YCuC in C2/m by r2SCAN → principal component of the electric field gradient at the yttrium site -4.97 ×10²¹ V/m², η of the EFG at Y 0.49, principal component of the electric field gradient at the copper site 1.55 ×10²¹ V/m², η of the EFG at Cu 0.55, Cu quadrupolar coupling magnitude 8.26 MHz, highest Cu NQR frequency 4.34 MHz
Mn3SnH in Pm-3m, j: 0.3, double counting: fixed, bands: r2scan, kelvin: 600 by r2SCAN+DMFT at 600 K with J = 0.3 eV and a fixed double counting, paramagnetic, with an assumed rate for phonons → electrical resistivity ρ of the paramagnetic phase at 600 K from DMFT 89 μΩ-cm
SrCaTeSe in R3m, at 600 kelvin by r2SCAN+rVV10 → frequency at 50% cumulative lattice thermal conductivity for 100 nm grains 64 1/cm, frequency at 90% cumulative lattice thermal conductivity for 100 nm grains 113 1/cm
AgScW2O8 in C2/c by r2SCAN → elastic constant C11 179 GPa, elastic constant C12 103 GPa, elastic constant C13 102 GPa, elastic constant C22 166 GPa, elastic constant C23 86.4 GPa, elastic constant C33 234 GPa
Mn2ZrS4 in P4122 by r2SCAN → distance between the nearest manganese and sulfur atoms 2.38 angstrom, distance between the nearest zirconium and sulfur atoms 2.51 angstrom
BaCu2(TeO3)2Cl2 in P21 by r2SCAN+U → principal component of the electric field gradient at the barium site -11.1 ×10²¹ V/m², η of the EFG at Ba 0.79, Ba quadrupolar coupling magnitude 63.1 MHz, highest Ba NQR frequency 34.7 MHz
HoCo2Si2 in I4/mmm by r2SCAN → 5d-projected local density of states at the Fermi level per eV per holmium atom 0.44, 3d-projected local density of states at the Fermi level per eV per cobalt atom 0.56, 3p-projected local density of states at the Fermi level per eV per silicon atom 0.17
Cd2FeSbO6 in R3 by r2SCAN+U → electron effective mass for density of states calculations 0.28 m_0, conduction-band effective DOS at 300 K 3.8e+18 per cm³, splitting between the lowest CB and the next like-spin CB 0.90 eV, hole effective mass 5.7 m_0, hole density-of-states effective mass 7.5 m_0, effective density of states in the valence band at 300 K 5.1e+20 per cm³
CaAg2SiSe4 in I222, Li atom occupying a Ca lattice site, optimal growth conditions for forming the defect by r2SCAN+rVV10 with HSE06 band edges (remark: Its formation energy is below zero at every Fermi level, so either the crystal takes up this defect in bulk, or a competing phase that would limit it isn't listed) → energy of formation for net charge 0 with the electron chemical potential at the VBM -0.57 eV, energy of formation for net charge -1 with the electron chemical potential at the VBM -0.55 eV
KYIn2I3Cl3 in P1 by PBEsol → K_0 13 GPa
beta-Ga2O3, defect pair of a C atom occupying an O lattice site and a Li atom occupying a Ga lattice site by PBE0 (remark: C_O–Li_Ga(-1) has rearranged away from the named sites; C_O–Li_Ga(-2) has rearranged away from the named sites) → (-/2-) double acceptor level above the valence band 4.05 eV
HfIrPdIn in F-43m by r2SCAN → wavelength at the reflectance minimum 610 nm, reflectivity at the dip 35 %
Sr2NiO3Cl, film with its surfaces parallel to the (100) planes, ca. 8 Å thick, outermost nickel exchanged for vanadium by PBEsol → ionisation energy 3.4 eV
MgTiNi2Sb2 in I-42d by HSE06 → calculated direct gap E_g^dir 0.54 eV, calculated E_gap with SO coupling 0.54 eV, calculated lowest direct bandgap including spin-orbit interaction 0.54 eV [measured: MgTiNi2Sb2 (alloy, F-43m): band gap 0.22 eV (thermal activation of electrical conductivity)]
Ag2AlGaO4 in P-3m1, 1/1 SL by PBEsol → low-frequency dielectric constant 11
SmMg2H7 in P41212, at 300 kelvin by r2SCAN → median mean free path of heat-carrying phonons 9.7 nm, v_median of heat-carrying phonons 2.5 km/s, median heat-carrier lifetime 4.1 ps
ZnGaAl in C2/m by r2SCAN → principal component of the electric field gradient at the zinc site -2.08 ×10²¹ V/m², η of the EFG at Zn 0.08, Zn quadrupolar coupling magnitude 6.12 MHz, highest Zn NQR frequency 1.83 MHz, principal component of the electric field gradient at the gallium site -2.57 ×10²¹ V/m², η of the EFG at Ga 0.22
YNbO4 in Cmc21, lattice fixed to that of LaNbO4 by PBEsol → low-frequency dielectric constant 89
Na2YLaTe4 in P2/m by HSE06 → enthalpy of formation -1.6 eV per atom
Na4SiO4 in P-1 by HSE06 → calculated bandgap 5.1 eV
La3CuGe3 in Imm2, -2% (001) biaxial strain by MACE-MPA-0 (machine-learned potential) → lowest zone-centre optic mode frequency (negative when imaginary) 45.30 1/cm
V2W in P-3m1 by PBEsol+DMFT → largest local d moment surviving at long times in the paramagnet 0.266 μB, largest instantaneous d-shell magnetic moment 1.864 μB, m*/m_band 1.268
Sb3O2F5 in P2/c by r2SCAN+rVV10 → self-trapped hole level depth 2.53 eV, self-trapped hole (STH) binding energy 1.04 eV
Ca3Cr3(AsO4)4 in P21/c by r2SCAN+U → distance between the nearest arsenic and oxygen atoms 1.65 angstrom, distance between the nearest chromium and oxygen atoms 1.99 angstrom, distance between the nearest calcium and oxygen atoms 2.29 angstrom
CdZn3O4 in Pmn21, Cd vacancy by r2SCAN with HSE06 band edges → (-/2-) double acceptor level above the valence band 1.21 eV, (-/2-) double acceptor level below the conduction band 0.77 eV
MoPt6In in P4/mmm by r2SCAN → ⟨V_Bader⟩(Mo) 12.2 Å3, ⟨V_Bader⟩(Pt) 16.8 Å3, ⟨V_Bader⟩(In) 13.2 Å3
NpFe4Al8 in I4/mmm by r2SCAN → enthalpy of formation -0.3 eV per atom
Na5HCl4 in R-3m, (11-20) surface plane, t_film = 3.9 Å by PBEsol+D3 → surface electron affinity (EA) 1.2 eV
TiNbBi in P4/nmm by rSCAN (remark: doubtful: the average over energy may be far from the value at the Fermi level itself, and can even change the other way) → electronic density of states near the Fermi level (within about 0.4 eV) 0.626 states/eV per atom
ZrFeCo in Imma by r2SCAN → ħω_p 3.49 eV, rms band velocity at the Fermi level 3.06 ×10⁵ m/s, bulk resistivity × electron mean free path 13.3 ×10⁻¹⁶ Ω m², lowest free-carrier plasma energy 3.38 eV, largest principal value of ω_p 3.64 eV, resistivity–mean free path product along the best axis 12.7 ×10⁻¹⁶ Ω m²
Ag7In2Sn2 in C2/m by r2SCAN → N(E_F) including spin-orbit coupling 0.33 per eV per atom
SrInN in P4/nmm, (100) surface plane, t_film = 7.7 Å by r2SCAN+D3(BJ)-ATM (remark: doubtful) → work function 3.1 eV